Calculated properties

NaSr2InI2Br4 (space group P1), at 2 GPa; PBEsol; ε(0): 9.7
BrCl$_7$Ti$_3$ (space group P1, #1); r²SCAN+U+rVV10; net magnetization: 0.00 μB per atom
cubic LaMg (111) on a hexagonal V$_2$AlC (0001) substrate; r²SCAN+rVV10; W$_{sep}$: 2.80 J/m²; shortest interatomic distance across the interface: 2.32 Å; contact potential difference Φ(LaMg) − Φ(V$_2$AlC): -2.32 eV
GeO (space group Pmn21), electrons; r²SCAN+SOC; peak relaxation-time-normalized power factor at 300 K: 14 ×10¹⁰ W/(m K² s); peak relaxation-time-normalized power factor at 600 K: 34 ×10¹⁰ W/(m K² s); peak relaxation-time-normalized power factor at 900 K: 62 ×10¹⁰ W/(m K² s)
Pb2NbO2(SeO3)2Cl (space group P21); r²SCAN+rVV10; atomic volume: 16.2 Å³ per atom; vs experiment: volume 16.40 Å³/atom (293 K, diffraction)
TiSTe (space group P2/m); rVV10; formation energy per atom: -1.04 eV per atom
CaMg$_3$N$_6$Ta$_2$ (space group C2/m, #12); r²SCAN; energy above the ground-state hull: 81 meV per atom; cohesive energy: 5.60 eV per atom; calculated density: 6.86 g/cm^3; E$_{form}$ (SOC): -1.278 eV per atom
HgZnSe2 (space group P-4m2); r²SCAN+rVV10 shifted to the HSE06 gap; ordinary index n$_o$ at 589 nm (E ⊥ c): 2.93; n$_c$(589 nm): 3.07
AsCl$_2$S$_4$Tl$_5$ (space group Amm2, #38); r²SCAN+rVV10; energy spacing of the two uppermost valence bands: 0.30 eV
hexagonal close-packed Tc; revPBE; atomic volume: 14.6 Å³ per atom; vs experiment: volume 14.30 Å³/atom (diffraction)
Ge$_3$IrSc$_2$ (space group Cm, #8); r²SCAN; real relative permittivity (n² − k²) at 633 nm: 2.0; imaginary part of the dielectric constant at a wavelength of 633 nm: 25
S$_3$SnZr (space group Pnma, #62), absolute temperature 300 K; r²SCAN+rVV10; phonon frequency below which 50% of the heat is carried for a grain size of 100 nm: 65 1/cm; phonon frequency below which 90% of the heat is carried for a grain size of 100 nm: 153 1/cm
β-N$_4$Si$_3$, Mg-for-Si substitution; r²SCAN with HSE06 band edges (remark: further charges may be stable); free-to-bound emission linewidth at 300 K (electron capture in charge state -1): 0.67 eV
CoLaSn$_5$ (space group P4/mmm, #123); r²SCAN; D(E$_F$): 0.41 per eV per atom
Au$_{14}$NiSn (space group Amm2, #38); r²SCAN; D(E$_F$) with spin-orbit interaction: 0.37 per eV per atom
AuS$_3$Se$_4$Y$_8$ (space group R$\bar{3}$m, #166); r²SCAN; modulus of rigidity: 42.0 GPa; modulus of elasticity: 107 GPa; Poisson's ratio: 0.28; calculated density: 5.89 g/cm^3; bulk modulus −V(∂P/∂V): 80.8 GPa; universal elastic anisotropy (A$_U$): 1.6